TiS2 [Pnma, No. 62] | r2SCAN+rVV10 | volume: 19.1 A^3/atom [expt.: TiS2 (C2/m): volume 39.12 Å³/atom (diffraction)]
CaReO4 [Pbcn, No. 60] | r2SCAN | volume: 13.5 A^3/atom
CuAu-ordered AgInSe2 [P-4m2, No. 115] | r2SCANh | volume: 27.9 A^3/atom [expt.: AgInSe2 (I-42d): volume 27.27 Å³/atom (diffraction)]
HfMnAu4 [P4/mmm] | r2SCAN | volume: 17.7 A^3/atom
VRuCo2 [P4/mmm, No. 123] | PET-OMat-S (machine-learned potential) | volume: 11.8 A^3/atom
UPu6O12 [R-3] | r2SCAN+U | volume: 15.4 A^3/atom
Y2FeCoGe4 [Amm2, No. 38] | r2SCAN | volume: 18.0 A^3/atom
Pu2C3-type Ce2C3 | r2SCAN | volume: 14.8 A^3/atom
HfCuPd3Zn [R3m, No. 160] | PBEsol | volume: 15.3 A^3/atom
Ba2Ca2AsBiS [I4mm, No. 107] | MACE-MPA-0+D3(BJ) (machine-learned potential) | volume: 33.4 A^3/atom
Cs2RbNbSe3Te [Cm, No. 8] | r2SCAN | volume: 41.3 A^3/atom
ordered PbSe0.8Te0.2 [R3m, No. 160] | Hartree-Fock | volume: 40.9 A^3/atom
Lu5Cu3O12 [Pc] | r2SCAN+U | volume: 12.4 A^3/atom
BaSrAg [C2/m, No. 12] | r2SCAN | volume: 43.3 A^3/atom
Ru2BiO6 [P-31m, No. 162] | PBEsol | volume: 12.5 A^3/atom
brannerite-type ZnV2O6 [C2/m, No. 12] | r2SCAN | volume: 11.1 A^3/atom [expt.: ZnV2O6 (C2): volume 11.07 Å³/atom (diffraction)]
Cs2Am(AsO4)2 [I41/amd, No. 141] | r2SCAN | volume: 18.4 A^3/atom
TbYV2O8 [I-4m2, No. 119] | r2SCAN | volume: 13.4 A^3/atom
Ti2Zr2O [P4/mmm, No. 123], (110)-plane biaxial strain: -1.6% | MACE-MPA-0 (machine-learned potential) | volume: 16.5 A^3/atom
Sc4Au4CuAg3 [I4mm, No. 107] | r2SCAN | volume: 18.0 A^3/atom
GaAl4BP6 [P3m1, No. 156] | HSEsol | volume: 18.7 A^3/atom
Hf2Zr2Se7Te [Pm], +0.75% uniaxial strain along [100] | r2SCAN+D3(BJ) | volume: 26.2 A^3/atom
BiY2FeO6 [R3, No. 146] | r2SCAN+rVV10 (remark: not the ground state) | volume: 13.8 A^3/atom
C13H10CdFNO5 [P-1, No. 2] | r2SCAN+rVV10 | volume: 10.2 A^3/atom
Zr2TiC3 [P-3m1, No. 164] | r2SCAN | volume: 12.1 A^3/atom
Sr3Ag11 [Immm, No. 71] | r2SCAN | volume: 22.7 A^3/atom
MgZnC [F-43m, No. 216], (1+1) SL | PBEsol | volume: 12.0 A^3/atom
TiFe7 [Im-3m] | r2SCAN | volume: 12.0 A^3/atom
low cristobalite (SiO2) | non-SCC DFTB (tight binding) | volume: 13.5 A^3/atom [expt.: volume 14.36 Å³/atom (301 K, diffraction)]
Mg3Cd4SnTe8 [R3m] | r2SCAN+rVV10 | volume: 35.1 A^3/atom
Au3AsTe4 [I-42m, No. 121], (001)-plane biaxial strain: +0.75% | r2SCAN | volume: 30.8 A^3/atom
YLiO2 [R-3m, No. 166] | r2SCAN | volume: 15.0 A^3/atom [expt.: YLiO2 (P21/c): volume 12.87 Å³/atom (diffraction)]